First-principles data

HSE06 gives Ga1 Mn1 O6 Tl2 (P1, #1) a computed least direct gap of 1.25 eV and a computed band gap with spin-orbit coupling of 1.25 eV. HSE06 gives F5 K2 O1 Sb1 (P4nc, #104) a computed least direct gap of 5.27 eV and a computed band gap with spin-orbit coupling of 5.26 eV. rVV10 predicts that calcium difluoride (CaF2) (Fm-3m, #225) has a computed least direct gap of 7.09 eV. Experimentally, it has a smallest direct gap of 12.1 eV (far-UV reflectance). revPBE+D3 predicts that terbium iron garnet (TbIG) (remark: 4f levels left out) has a computed least direct gap of 0.82 eV. r2SCAN predicts that YZn3As3 (P63/mmc) has a computed least direct gap of 0.98 eV. HSE06 predicts that SrCa2LaNiFeNb2O12 (Cc) has a computed least direct gap of 3.44 eV. r2SCAN+rVV10 gives C8H20F4O4Te (P21) a computed least direct gap of 4.74 eV and a computed band gap with spin-orbit coupling of 4.63 eV. HSE06 predicts that F4 Pb1 Ra1 (P4/nmm, #129) has a computed least direct gap of 5.26 eV, a computed band gap with spin-orbit coupling of 5.02 eV and a computed least direct gap with spin-orbit coupling of 5.02 eV. r2SCAN gives TlBa2Nb3O10 (Amm2) a computed least direct gap of 2.30 eV. r2SCAN predicts that Bi1 I1 Li2 O5 (P4mm, #99) has a computed least direct gap of 2.65 eV. HSE06 predicts that Ga2 Sr1 Te4 (I422, #97) has a computed least direct gap of 1.36 eV and a computed band gap with spin-orbit coupling of 0.84 eV. As measured, Ga2 Sr1 Te4 (I4/mcm) has a band gap of 0.93 eV (powder, 295 K, diffuse reflectance). HSE06 gives usovite-type Ba2CaCoV2F14 a computed least direct gap of 3.65 eV. r2SCAN+rVV10 gives AgGeF6 (C2/m) a computed least direct gap of 0.71 eV. HSE06 gives F6 Li1 Rb1 Se1 (P312, #149) a computed least direct gap of 5.83 eV and a computed band gap with spin-orbit coupling of 5.61 eV. HSE06 gives BaFe2O4 (I41/a) a computed least direct gap of 2.12 eV. HSE06 gives Cs3AgF5 (P4/mbm) a computed least direct gap of 3.22 eV. HSE06 predicts that O9 Sc2 Sr3 Te1 (P-3m1, #164) has a computed least direct gap of 5.16 eV, a computed band gap with spin-orbit coupling of 5.09 eV and a computed least direct gap with spin-orbit coupling of 5.17 eV. r2SCAN+rVV10 predicts that K1 Sb1 Sr1 (P4/nmm, #129) has a computed least direct gap of 1.73 eV and a computed band gap with spin-orbit coupling of 1.59 eV. HSE06 gives F8 Na2 Rh1 (C2/m, #12) a computed least direct gap of 2.16 eV. HSE06 gives Cd1 Na2 S1 Te1 (P3m1, #156) a computed least direct gap of 2.21 eV. HSE06 gives B2 Ba1 S1 (P4/nmm, #129) a computed least direct gap of 0.92 eV. HSE06 gives I3 Na2 Rb1 (Immm, #71) a computed least direct gap of 4.43 eV, a computed band gap with spin-orbit coupling of 4.24 eV and a computed least direct gap with spin-orbit coupling of 4.24 eV. B3LYP gives Ba4 O10 Ru3 (Cmce, #64) a computed least direct gap of 1.89 eV. r2SCAN+rVV10 gives Na2 S4 Sn1 Zn1 (Pc, #7) (spin-unpolarized) a computed least direct gap of 2.59 eV. In the lab, Na2 S4 Sn1 Zn1 (tetragonal, I-4) shows a band gap of 3.1 eV.